Q: What does r²SCAN+rVV10 give for Cs2AuCrBr6 (space group I4/mmm)?
A: The density is 5.41 g/cm^3, the ΔE vs. competing phases is 98 meV atom⁻¹ and the cohesive energy is 3.06 eV/atom.

Task: estimate the r²SCAN+rVV10 result for BaCl6Ge (space group P63/m, No. 176).
Answer: net magnetization 0.00 μB per atom

In the lab, Si (Fd-3m) at ambient pressure shows a shear modulus of 66.7 GPa (298 K, Voigt-Reuss-Hill average) and a C11 of 165.6 GPa (300 K). In the lab, Si (cubic, Fd-3m) at ambient pressure shows a C12 of 64 GPa (single crystal, 298 K, adiabatic) and a C44 of 80 GPa. In the lab, Si (diamond cubic, Fd-3m) at ambient pressure shows a Young's modulus of 179 GPa (298 K).
Task: estimate the DFT (PBE) result for elemental silicon (Si) (pressure: 2 GPa).
Answer: Hill-averaged shear modulus GH 63.47 GPa, Young's modulus (Voigt–Reuss–Hill average) 156.4 GPa, C11 161.8 GPa, C12 65.26 GPa and C44 76.23 GPa

Q: What does DFT (PBEsol) give for Sr2PtH6 (space group Fm-3m)?
A: The line resistivity at 8 nm linewidth and 300 K (square cross-section) is 139.4 μΩ cm.

Q: What does DFT (PBEsol) give for laurite (ruthenium disulphide)?
A: The bulk modulus B0 is 197 GPa.

Q: What does DFT (PBEsol) give for N3NbTa2 (space group P-6m2, No. 187)?
A: The lowest zone-centre optic mode frequency (negative when imaginary) is 132.0 cm⁻¹.

Q: What does r²SCAN+rVV10 give for CsCuF4 (space group C2/c, No. 15)?
A: The theoretical VBM–CBM gap is 1.19 eV.

In the lab, SrO (Fm-3m) shows a volume of 14.99 Å³/atom (diffraction).
Task: estimate the PET-OMat-S (machine-learned potential) result for rock-salt SrO (space group Fm-3m).
Answer: atomic volume 17.6 Å³/atom

Task: estimate the r2SCAN meta-GGA result for Pb2BeTeO6 (space group Fm-3m).
Answer: atomic volume 11.7 Å³/atom

Task: estimate the DFT (PBE) result for Ba2Cl6Mn (space group Fm-3m, No. 225).
Answer: largest local moment 4.27 μ_B, μ_0M_s 0.00 T and energy change from FM to the most stable non-FM ordering -6 meV per magnetic atom

Q: What does HSE06 hybrid DFT give for Au3LaO3 (space group R-3c, No. 167)?
A: The theoretical VBM–CBM gap is 2.81 eV.

Q: What does r2SCAN meta-GGA give for NbRh2Zn (space group Fm-3m, No. 225)?
A: The density is 10.31 g/cm^3, the ΔE vs. competing phases is 54 meV atom⁻¹, the cohesive energy is 5.22 eV/atom and the total density of states (TDOS) at EF is 0.72 per eV per atom.

Q: What does r²SCAN+rVV10 give for CsGaSe2 (space group I-4m2)?
A: The atomic volume is 29.1 Å³/atom.

Q: What does DFT (PBEsol) give for BeZn3S3Se (space group P3m1)?
A: The atomic volume is 18.7 Å³/atom.

Q: What does r2SCAN meta-GGA give for AlIn3SSe5 (space group Pm, No. 6)?
A: The theoretical VBM–CBM gap is 0.94 eV.

Q: What does DFT (PBEsol) give for In2NP (space group R3m, No. 160)?
A: The density is 5.657 g/cm^3, the average nearest-neighbour interatomic distance is 2.267 angstrom, the unit-cell parameter a is 3.819 angstrom, the cell length c is 19.15 angstrom and the average distance from the In site to its first coordination shell is 2.252 angstrom.

Q: What does SevenNet-l3i5 (machine-learned potential) give for HfN4NbZr2 (space group I-4m2, No. 119)?
A: The bulk modulus B0 is 265 GPa.

Q: What does r2SCAN meta-GGA give for BaZn2Si2 (space group I4/mmm)?
A: The formation energy from the elements is -0.35 eV/atom.

Q: What does DFT (PBE) give for Fe2Ni5 (space group Immm)?
A: The DOS near EF (about ±0.2 eV) is 1.027 states/eV per atom, the spin polarization ratio near the Fermi energy is -68.06 % and the maximum atom-resolved spin moment is 2.704 μ_B.

Experiment gives CLi (Immm) a volume of 11.99 Å³/atom (diffraction).
Q: What does r2SCAN meta-GGA give for CLi (space group Immm, No. 71)?
A: The atomic volume is 11.6 Å³/atom.

Task: estimate the MACE-MPA-0+D3(BJ) (machine-learned potential) result for Cl3GaI3Sb (space group P3, No. 143).
Answer: C11 23.17 GPa, C12 9.79 GPa, C13 1.89 GPa, C33 10.26 GPa and C44 0.07 GPa

Q: What does PBEsol with the coupling to phonons give for HgLu2Ru (space group P4/mmm, No. 123)?
A: The electronic specific heat coefficient γ is 6.88 mJ/(mol K²).

Task: estimate the r2SCAN meta-GGA result for B2LuNi2 (space group C2/c, No. 15).
Answer: formation energy from the elements -0.59 eV/atom

Q: What does r2SCAN meta-GGA give for FeSbTa (space group Pnma, No. 62)?
A: The net magnetization is 0.00 μB per atom.